Fe$_{3}$O$_{4}$ [C2/m] was studied in r2SCAN+U, where its V/N equals 10.9 Å^3/atom. Measurements on Fe3O4 (Fd-3m) find a volume of 10.54 Å³/atom (12 K, diffraction).